Crystal & Symmetry & Case & Functional & Remark & Result & experimental value \\
\hline
Na & Im-3m & - & PBE & doubtful & αV/3 (300 K) 56.41 ppm/K; mode-averaged Grüneisen parameter at T = 300 K 1.169; Cp(300 K) 26.37 J/(mol K); entropy at 298.15 K 49.72 J/(mol K) & linear thermal expansion coefficient 71 10⁻⁶/K (298 K, CRC Handbook value), Grüneisen parameter 1.25 (298 K, from thermal expansion data), heat capacity 28.1 J/(mol K) (bcc, 298 K), standard entropy 51.3 J/(mol K) (bcc, 298 K) \\
LiBF4 & I41/amd & element: Li & r2SCAN+rVV10, harmonic & - & ratio of upper to lower edge energy of the lowest-energy phonon gap with the r2SCAN meta-GGA (taken as 1 if gapless) 1.17; r2SCAN ZPE 80.4 meV/atom; r²SCAN-calculated S_vib at 298 K 119.4 J/(mol K); r2SCAN harmonic phonon heat capacity at 298 K 105.0 J/(mol K); mean vibration frequency of lithium atoms with the r²SCAN meta-GGA 226 cm-1; single-axis r.m.s. atomic displacement √⟨u²⟩ of Li at T = 298 K (r2SCAN meta-GGA) 0.183 Å & - \\
NbIr2Al & #123 & - & PET-OMAD-S (machine-learned potential) & - & lowest zone-centre optic mode frequency (negative when imaginary) 100.4 cm-1; αV/3 (300 K) 8.054 ppm/K; mode-averaged Grüneisen parameter at T = 300 K 2.193; Cp(300 K) 93.80 J/(mol K); entropy at 298.15 K 126.92 J/(mol K) & - \\
wurtzite zinc telluride (ZnTe) & #186 & - & PBEsol & - & lowest zone-centre optic mode frequency (negative when imaginary) 44.24 cm-1; αV/3 (300 K) 7.955 ppm/K; in-plane (⊥ c) coefficient of linear thermal expansion at 300 K 7.845 ppm/K; linear thermal expansivity along c at 300 K 8.177 ppm/K; mode-averaged Grüneisen parameter at T = 300 K 0.838; Cp(300 K) 48.36 J/(mol K) & ZnTe (F-43m): linear thermal expansion coefficient 8.2 10⁻⁶/K (300 K); ZnTe (cubic, F-43m): heat capacity 51 J/(mol K) (300 K); ZnTe (zincblende, F-43m): Grüneisen parameter 0.07 (low-temperature limit, from thermal expansion) \\
wurtzite ZnS & P63mc & at 5 GPa & PBEsol & - & entropy at 298.15 K 57.26 J/(mol K) & ZnS (sphalerite, F-43m) at ambient pressure: standard entropy 57.7 J/(mol K) (298.15 K) \\
HfPdSi & F-43m & - & PBEsol & - & lowest zone-centre optic mode frequency (negative when imaginary) 200.1 cm-1; mean clamped-ion dielectric constant 17.52; αV/3 (300 K) 6.784 ppm/K; mode-averaged Grüneisen parameter at T = 300 K 1.538; Cp(300 K) 69.57 J/(mol K); entropy at 298.15 K 90.63 J/(mol K) & - \\
CsLaO2 & P63/mmc & - & PBEsol, harmonic & - & PBEsol first phonon gap edge ratio (upper/lower, 1 if gapless) 1.04; zero-point vibrational energy calculated with PBEsol 35.4 meV/atom; vibrational entropy at 298 K (PBEsol) 133.2 J/(mol K) & - \\
NaAlSi & #129 & external pressure of 4 GPa & PBEsol & - & lowest zone-centre optic mode frequency (negative when imaginary) 120.8 cm-1; αV/3 (300 K) 13.62 ppm/K; in-plane (⊥ c) coefficient of linear thermal expansion at 300 K 12.59 ppm/K; linear thermal expansivity along c at 300 K 15.69 ppm/K; mode-averaged Grüneisen parameter at T = 300 K 1.246; Cp(300 K) 68.04 J/(mol K) & - \\
antifluorite Be2B & Fm-3m & - & PBEsol & - & lowest zone-centre optic mode frequency (negative when imaginary) 500.3 cm-1; αV/3 (300 K) 8.009 ppm/K; mode-averaged Grüneisen parameter at T = 300 K 1.103; Cp(300 K) 46.47 J/(mol K); entropy at 298.15 K 26.475 J/(mol K) & - \\
pyrite-type OsS2 & Pa-3 & - & PBEsol & - & lowest zone-centre optic mode frequency (negative when imaginary) 142.2 cm-1; αV/3 (300 K) 5.384 ppm/K; mode-averaged Grüneisen parameter at T = 300 K 1.531; Cp(300 K) 62.52 J/(mol K); entropy at 298.15 K 60.30 J/(mol K) & heat capacity 14.861 cal/(mol K) (298 K), standard entropy 55 J/(mol K) (cubic, 298 K) \\
BaAuPb3 & #107 & element: Ba & a learned potential, harmonic, on a structure that the potential relaxed and DFT didn't & - & upper edge divided by lower edge of the lowest-frequency gap in the phonon spectrum computed with a machine-learning force field (1 without a gap) 1.1; zero-point vibrational energy (ZPVE) from a machine-learning interatomic potential 12.9 meV/atom; vibrational entropy at 298 K by a learned potential 279.0 J/(mol K); barium phonon band centre from a machine-learned interatomic potential 58 cm-1; MLIP-predicted per-axis RMS thermal displacement of Ba atoms at 298 K 0.159 Å & - \\
CsYCdSe3 & #63 & element: Cs & PBEsol, harmonic, at constant volume & - & constant-volume heat capacity at 298 K (PBEsol, harmonic approximation) 145.2 J/(mol K) & - \\